Calculated properties

* Co3Ti2Si2 (R3m, rhombohedral): DFT (r2SCAN) energy above the hull (EAH) 48 meV atom⁻¹, E_coh 5.37 eV per atom, electronic density of states at the Fermi level N(E_F) 0.50 per eV per atom, unrenormalised electronic heat capacity coefficient 8.19 mJ/(mol K²), volumetric mass density 6.22 g cm⁻³
* Zr4GaAlC2 (P-6m2): DFT (r2SCAN) energy above the hull (EAH) 52 meV atom⁻¹, E_coh 6.34 eV per atom, electronic density of states at the Fermi level N(E_F) 0.30 per eV per atom, unrenormalised electronic heat capacity coefficient 5.60 mJ/(mol K²), volumetric mass density 5.86 g cm⁻³
* BiO2 (P42/mnm, tetragonal): DFT (r2SCAN) energy above the hull (EAH) 96 meV atom⁻¹, E_coh 3.66 eV per atom, electronic density of states at the Fermi level N(E_F) 0.35 per eV per atom, unrenormalised electronic heat capacity coefficient 0.99 ×10⁻⁴ k_B/K per atom, volumetric mass density 8.70 g cm⁻³, ΔE_f with SOC -0.838 eV per atom
* ZnCo4Ge2 (R-3m, rhombohedral): DFT (r2SCAN) energy above the hull (EAH) 177 meV atom⁻¹, E_coh 3.92 eV per atom, electronic density of states at the Fermi level N(E_F) 0.43 per eV per atom, unrenormalised electronic heat capacity coefficient 7.00 mJ/(mol K²), volumetric mass density 8.67 g cm⁻³
* Nb5W4Rh (P4/mmm): DFT (r2SCAN) energy above the hull (EAH) 54 meV atom⁻¹, E_coh 7.06 eV per atom, electronic density of states at the Fermi level N(E_F) 0.57 per eV per atom, unrenormalised electronic heat capacity coefficient 13.3 mJ/(mol K²), volumetric mass density 12.96 g cm⁻³, ΔE_f with SOC -0.097 eV per atom
* Sn2SbSe (P4/mmm, tetragonal): r2SCAN+rVV10 energy above the hull (EAH) 46 meV atom⁻¹, E_coh 3.31 eV per atom, electronic density of states at the Fermi level N(E_F) 0.40 per eV per atom, unrenormalised electronic heat capacity coefficient 3.76 mJ/(mol K²), volumetric mass density 6.61 g cm⁻³, ΔE_f with SOC -0.194 eV per atom
* Hf2CoB2 (P4/mbm): DFT (r2SCAN) energy above the hull (EAH) 79 meV atom⁻¹, E_coh 6.69 eV per atom, electronic density of states at the Fermi level N(E_F) 0.31 per eV per atom, unrenormalised electronic heat capacity coefficient 3.65 mJ/(mol K²), volumetric mass density 11.69 g cm⁻³, ΔE_f with SOC -0.730 eV per atom
* Al2Au5 (C2/c, monoclinic): DFT (r2SCAN) energy above the hull (EAH) 14 meV atom⁻¹, E_coh 3.74 eV per atom, electronic density of states at the Fermi level N(E_F) 0.25 per eV per atom, unrenormalised electronic heat capacity coefficient 4.20 mJ/(mol K²), volumetric mass density 14.32 g cm⁻³, ΔE_f with SOC -0.283 eV per atom [expt.: Al2Au5 (orthorhombic): density 14.9 g/cm³]
* Bi2FeNb4 (I4/mcm, tetragonal): DFT (r2SCAN) energy above the hull (EAH) 29 meV atom⁻¹, E_coh 5.02 eV per atom, electronic density of states at the Fermi level N(E_F) 0.42 per eV per atom, unrenormalised electronic heat capacity coefficient 6.86 mJ/(mol K²), volumetric mass density 9.93 g cm⁻³, ΔE_f with SOC -0.002 eV per atom
* SnV2Ti (P42/mmc, tetragonal): DFT (r2SCAN) energy above the hull (EAH) 118 meV atom⁻¹, E_coh 4.52 eV per atom, electronic density of states at the Fermi level N(E_F) 0.66 per eV per atom, unrenormalised electronic heat capacity coefficient 6.20 mJ/(mol K²), volumetric mass density 6.65 g cm⁻³, ΔE_f with SOC -0.202 eV per atom
* AuIr3Ca2Ge4 (P-4m2, tetragonal): DFT (r2SCAN) energy above the hull (EAH) 109 meV atom⁻¹, E_coh 5.02 eV per atom, electronic density of states at the Fermi level N(E_F) 0.54 per eV per atom, unrenormalised electronic heat capacity coefficient 12.8 mJ/(mol K²), volumetric mass density 10.27 g cm⁻³, ΔE_f with SOC -0.569 eV per atom
* GaPdEr (Pnma, orthorhombic): DFT (r2SCAN) energy above the hull (EAH) 0.0 meV atom⁻¹, electronic density of states at the Fermi level N(E_F) 0.52 per eV per atom, unrenormalised electronic heat capacity coefficient 3.69 mJ/(mol K²), volumetric mass density 10 g cm⁻³
* InZnAu5 (Cmcm, orthorhombic): DFT (r2SCAN) energy above the hull (EAH) 23 meV atom⁻¹, E_coh 3.14 eV per atom, electronic density of states at the Fermi level N(E_F) 0.25 per eV per atom, unrenormalised electronic heat capacity coefficient 4.20 mJ/(mol K²), volumetric mass density 15.24 g cm⁻³, ΔE_f with SOC -0.144 eV per atom
* Sn2Cd2Sb3As (C2, monoclinic): r2SCAN+rVV10 energy above the hull (EAH) 9 meV atom⁻¹, E_coh 2.71 eV per atom, electronic density of states at the Fermi level N(E_F) 0.002 per eV per atom, unrenormalised electronic heat capacity coefficient 0.048 mJ/(mol K²), volumetric mass density 5.73 g cm⁻³, ΔE_f with SOC -0.077 eV per atom
* GaPt2CaGe (P4/nmm, tetragonal): DFT (r2SCAN) energy above the hull (EAH) 0.0 meV atom⁻¹, E_coh 4.94 eV per atom, electronic density of states at the Fermi level N(E_F) 0.56 per eV per atom, unrenormalised electronic heat capacity coefficient 6.60 mJ/(mol K²), volumetric mass density 10.21 g cm⁻³, ΔE_f with SOC -0.883 eV per atom
* Ga5InSr3Ba2 (P-6m2, hexagonal): DFT (r2SCAN) energy above the hull (EAH) 38 meV atom⁻¹, E_coh 2.87 eV per atom, electronic density of states at the Fermi level N(E_F) 0.67 per eV per atom, unrenormalised electronic heat capacity coefficient 17.5 mJ/(mol K²), volumetric mass density 5.14 g cm⁻³
* Ba12SrAu6 (Im-3): DFT (r2SCAN) energy above the hull (EAH) 32 meV atom⁻¹, E_coh 2.97 eV per atom, electronic density of states at the Fermi level N(E_F) 0.78 per eV per atom, unrenormalised electronic heat capacity coefficient 35.0 mJ/(mol K²), volumetric mass density 5.44 g cm⁻³, ΔE_f with SOC -0.505 eV per atom
* ordered Ga0.375Al0.625 (Fmmm, orthorhombic): DFT (r2SCAN) energy above the hull (EAH) 76 meV atom⁻¹, E_coh 3.23 eV per atom, electronic density of states at the Fermi level N(E_F) 0.39 per eV per atom, unrenormalised electronic heat capacity coefficient 0.91 mJ/(mol K²), volumetric mass density 4.37 g cm⁻³
* YRh2B (Cmcm): DFT (r2SCAN) energy above the hull (EAH) 0.0 meV atom⁻¹, E_coh 6.12 eV per atom, electronic density of states at the Fermi level N(E_F) 0.28 per eV per atom, unrenormalised electronic heat capacity coefficient 2.64 mJ/(mol K²), volumetric mass density 8.35 g cm⁻³
* orthorhombic MnPrO3: DFT (r2SCAN) energy above the hull (EAH) 0.0 meV atom⁻¹, electronic density of states at the Fermi level N(E_F) 0.10 per eV per atom, unrenormalised electronic heat capacity coefficient 1.20 mJ/(mol K²), volumetric mass density 6.81 g cm⁻³, total mag. moment w/o 4f contribution 4 μB per formula unit
* Zn9Mg2Ca3 (Immm, orthorhombic): DFT (r2SCAN) energy above the hull (EAH) 6 meV atom⁻¹, E_coh 1.90 eV per atom, electronic density of states at the Fermi level N(E_F) 0.35 per eV per atom, unrenormalised electronic heat capacity coefficient 11.8 mJ/(mol K²), volumetric mass density 4.68 g cm⁻³
* CaCr3B4O12 (R32, rhombohedral): r2SCAN+U energy above the hull (EAH) 40 meV atom⁻¹, electronic density of states at the Fermi level N(E_F) 0.26 per eV per atom, unrenormalised electronic heat capacity coefficient 12.0 mJ/(mol K²), volumetric mass density 3.73 g cm⁻³
* Ga3PdMg6 (P21/m, monoclinic): DFT (r2SCAN) energy above the hull (EAH) 49 meV atom⁻¹, E_coh 2.53 eV per atom, electronic density of states at the Fermi level N(E_F) 0.27 per eV per atom, unrenormalised electronic heat capacity coefficient 6.4 mJ/(mol K²), volumetric mass density 4.15 g cm⁻³
* Al4Ir4Sr3 (I-43m, cubic): DFT (r2SCAN) energy above the hull (EAH) 79 meV atom⁻¹, E_coh 5.06 eV per atom, electronic density of states at the Fermi level N(E_F) 0.48 per eV per atom, unrenormalised electronic heat capacity coefficient 12.3 mJ/(mol K²), volumetric mass density 8.12 g cm⁻³, ΔE_f with SOC -0.664 eV per atom
* BaIr2Ga3 (Cmcm): DFT (r2SCAN) energy above the hull (EAH) 0.0 meV atom⁻¹, E_coh 4.77 eV per atom, electronic density of states at the Fermi level N(E_F) 0.39 per eV per atom, unrenormalised electronic heat capacity coefficient 5.46 mJ/(mol K²), volumetric mass density 10.35 g cm⁻³, ΔE_f with SOC -0.615 eV per atom
* YC2 (C2/m, monoclinic): DFT (r2SCAN) energy above the hull (EAH) 33 meV atom⁻¹, E_coh 6.83 eV per atom, electronic density of states at the Fermi level N(E_F) 0.09 per eV per atom, unrenormalised electronic heat capacity coefficient 0.63 mJ/(mol K²), volumetric mass density 4.73 g cm⁻³ [expt.: YC2 (I4/mmm): Sommerfeld coefficient 2.79 mJ/(mol K²) (by heat capacity), density 4.58 g/cm³ (X-ray density); YC2 (tetragonal, I4/mmm): cohesive energy 6.81 eV per atom (atomization energy from thermochemical data at 298 K)]
* IrLa6Sb2 (P-62m, hexagonal): r2SCAN+rVV10 energy above the hull (EAH) 53 meV atom⁻¹, E_coh 5.19 eV per atom, electronic density of states at the Fermi level N(E_F) 0.85 per eV per atom, unrenormalised electronic heat capacity coefficient 18.09 mJ/(mol K²), volumetric mass density 7.55 g cm⁻³, ΔE_f with SOC -0.908 eV per atom
* SnIrTi6 (Amm2, orthorhombic): DFT (r2SCAN) energy above the hull (EAH) 87 meV atom⁻¹, E_coh 5.20 eV per atom, electronic density of states at the Fermi level N(E_F) 0.84 per eV per atom, unrenormalised electronic heat capacity coefficient 15.76 mJ/(mol K²), volumetric mass density 7.27 g cm⁻³, ΔE_f with SOC -0.395 eV per atom
* Hg(SeH)I (R3m): r2SCAN+rVV10 energy above the hull (EAH) 79 meV atom⁻¹, E_coh 1.94 eV per atom, electronic density of states at the Fermi level N(E_F) 0.006 per eV per atom, unrenormalised electronic heat capacity coefficient 0.056 mJ/(mol K²), volumetric mass density 5.99 g cm⁻³, ΔE_f with SOC -0.130 eV per atom
* ZrVCo (Amm2): DFT (r2SCAN) energy above the hull (EAH) 61 meV atom⁻¹, E_coh 5.18 eV per atom, electronic density of states at the Fermi level N(E_F) 0.79 per eV per atom, unrenormalised electronic heat capacity coefficient 5.58 mJ/(mol K²), volumetric mass density 7.43 g cm⁻³
* ReAg3Br8 (C222, orthorhombic): r2SCAN+rVV10 energy above the hull (EAH) 19 meV atom⁻¹, E_coh 2.83 eV per atom, electronic density of states at the Fermi level N(E_F) 0.41 per eV per atom, unrenormalised electronic heat capacity coefficient 11.6 mJ/(mol K²), volumetric mass density 5.69 g cm⁻³, ΔE_f with SOC -0.377 eV per atom
* Al3Zr2C4 (P63/mmc, hexagonal): DFT (r2SCAN) energy above the hull (EAH) 0.0 meV atom⁻¹, E_coh 6.45 eV per atom, electronic density of states at the Fermi level N(E_F) 0.10 per eV per atom, unrenormalised electronic heat capacity coefficient 2.16 mJ/(mol K²), volumetric mass density 4.79 g cm⁻³ [expt.: Al3Zr2C4 (P63mc): density 4.73 g/cm³ (ceramic)]